r²SCAN+rVV10 gives wurtzite zinc sulphide a bulk elastic modulus of 81 GPa. When it is measured, the bulk modulus is 80 GPa (energy-dispersive x-ray diffraction in a diamond anvil cell).
r²SCAN predicts that the rubidium neodymium copper sulfide RbNd2CuS4 [Cmcm] has an energy separation between the two highest valence bands of 0.00 eV.
GW (G0W0 from HSE06) predicts that the barium bismuth iridium oxide Ba2BiIrO6 [P-1] has a theoretical minimum direct energy gap of 1.50 eV, a quasiparticle residue at the top of the valence band of 0.74 and a quasiparticle residue at the bottom of the conduction band of 0.75.
r²SCAN with hybrid band edges gives Si with a B0.7Si0.3ON0.43 overlayer (remark: a learned potential made the glass; this method failed its lab check) a conduction band discontinuity (B0.7Si0.3ON0.43 relative to Si) of 3.268 eV and a valence band discontinuity (hole barrier) of 3.485 eV.